HSE06 hybrid DFT predicts that Ba2TbRuO6 (space group Fm-3m) (remark: 4f levels left out) has a calculated bandgap of 2.21 eV.

r2SCAN meta-GGA predicts that Tb2Ti2O5S2 (space group I4/mmm) (remark: 4f levels left out) has a calculated bandgap of 1.08 eV.

r2SCAN+rVV10 gives Zr4CdC2As (space group P-6m2) a calculated bandgap of 0.00 eV.

HSE06 hybrid DFT predicts that aluminum antimonate (space group Cmmm) has a calculated bandgap of 3.82 eV.

HSE06 hybrid DFT predicts that Tl2Ba2O5 (space group Pnma) has a calculated bandgap of 1.24 eV.

HSE06 hybrid DFT gives C10H14LiN5O3 (space group P-1) a calculated bandgap of 5.05 eV.

r2SCAN meta-GGA gives Sc2CdN (space group Pmmn) a calculated bandgap of 0.00 eV.

HSE06 hybrid DFT predicts that RbAgPu2Br8 (space group P2/m) has a calculated bandgap of 3.04 eV.

HSE06 hybrid DFT gives the (001) face of BaSn2O3 (space group Imma) (15.4 Å film) a calculated bandgap of 1.63 eV.

r2SCAN0 predicts that ordered Si0.5Ge0.5C (space group P3m1) (at 4 GPa) has a calculated bandgap of 3.57 eV.

revPBE0 predicts that C2H9N4O4P (space group Cc) (at 3 GPa) has a calculated bandgap of 7.25 eV.

HSE06 hybrid DFT predicts that Rb2AgSn3S8 (space group R3m) has a calculated bandgap of 0.00 eV.

Experimentally, Li4WO5 (P-1) has an optical gap of 4.12 eV (powder, absorption onset in UV-Vis diffuse reflectance). r2SCAN+U predicts that Li4WO5 (space group P-1) has a calculated bandgap of 4.11 eV.

HSE06 hybrid DFT predicts that Th2Ru6C5 (space group P4/mbm) has a calculated bandgap of 0.00 eV.

HSE06 hybrid DFT predicts that Cs2CdPH (space group P21/m) has a calculated bandgap of 2.32 eV.

r2SCAN+rVV10+SOC gives Ba2MgInZn2Ga4 (space group C222) (-1.5% biaxial strain in the (001) plane) a calculated bandgap of 0.00 eV.

HSE06+D3(BJ) gives C20H12Cl2N4O4 (space group Cc) a calculated bandgap of 2.37 eV.

DD-r2SCANH gives C3H6N6O5 (space group P21/c) (at 3 GPa) a calculated bandgap of 4.48 eV.

HSE06 hybrid DFT gives PbBiCu3O4 (space group P2/c) a calculated bandgap of 1.67 eV.

HSE06 hybrid DFT predicts that Ba2CuMgFe2F14 (space group C2/c) has a calculated bandgap of 4.61 eV.

HSE06 hybrid DFT predicts that Sn(SCN)F (space group Pnma) has a calculated bandgap of 3.56 eV.

HSE06 hybrid DFT gives K2Cu2SnTe4 (space group Ibam) a calculated bandgap of 1.02 eV.

r2SCAN+rVV10 gives MnFe8Pt2Pd (space group Amm2) (+6.75% shear strain between [001] and [010]) (remark: not the ground state) a calculated bandgap of 0.00 eV.

HSE06 hybrid DFT gives the (001) face of SrCa2Ir (space group Cmcm) (4.6 Å film) a calculated bandgap of 0.00 eV.

HSE06 hybrid DFT gives C10H18N2O2 (space group P-1) a calculated bandgap of 5.74 eV.

HSE06 hybrid DFT predicts that Be4CdS5 (space group I-4m2) has a calculated bandgap of 3.84 eV.

In the lab, RhAsS (phase not stated) shows a band gap of 1.2 eV. evGW0@r2SCAN gives RhAsS (space group Pmn21) a calculated bandgap of 1.00 eV.

HSE06 hybrid DFT gives copper germanium telluride (space group Cc) a calculated bandgap of 0.19 eV.

r2SCAN+U+rVV10 predicts that CrReF7 (space group C2221) has a calculated bandgap of 1.15 eV.

HSE06 hybrid DFT gives AgHg2BS4 (space group I-4) a calculated bandgap of 1.31 eV.

HSE06+D3 gives C2HCl5 (space group Pnma) (at 2 GPa) a calculated bandgap of 6.18 eV.

HSE06 hybrid DFT gives VOF3 (space group Pca21) a calculated bandgap of 5.03 eV.